We ran rigid-ion Morse (force field) on Sr2Mg3O5 in Immm (uniaxial strain ∥ [001]: -0.8%) and found that its V/N is 13.1 Å³ per atom.

We ran r2SCAN+rVV10 on Cs3In2Cl9 in R-3c and found that its V/N is 29.6 Å³ per atom. In the lab, it shows a volume of 30.47 Å³/atom (diffraction).

When CaAmV2O8 in I-4m2 is calculated with DFT-r2SCAN, the V/N is 13.5 Å³ per atom.

We ran DFT-PBEsol on MgTiPtCu in F-43m and found that its V/N is 14.8 Å³ per atom.

When Y2AgCu in P4/mmm is calculated with DFT-r2SCAN, the V/N is 22.4 Å³ per atom.

When Y2Fe2In in Cmmm is calculated with SevenNet-l3i5 (machine-learned potential), the V/N is 21.2 Å³ per atom.

We ran DFT-r2SCAN on BaRhCoP2 in I-4m2 and found that its V/N is 18.8 Å³ per atom.

When VSn4 in Im-3m is calculated with DFT-r2SCAN, the V/N is 25.6 Å³ per atom.

We ran DFT-r2SCAN on Zr2TiNiPd3As4 in Pm and found that its V/N is 17.3 Å³ per atom.

When NiHf in P21/m is calculated with DFT-PBEsol, the V/N is 15.7 Å³ per atom.

We ran DFT-r2SCAN on AuZn3 in Pmmn and found that its V/N is 14.8 Å³ per atom. Measurements on AuZn3 (Pm-3n) find a volume of 15.43 Å³/atom (diffraction).

We ran DFT-r2SCAN on EuCO2Cl in C2/m and found that its V/N is 15.5 Å³ per atom.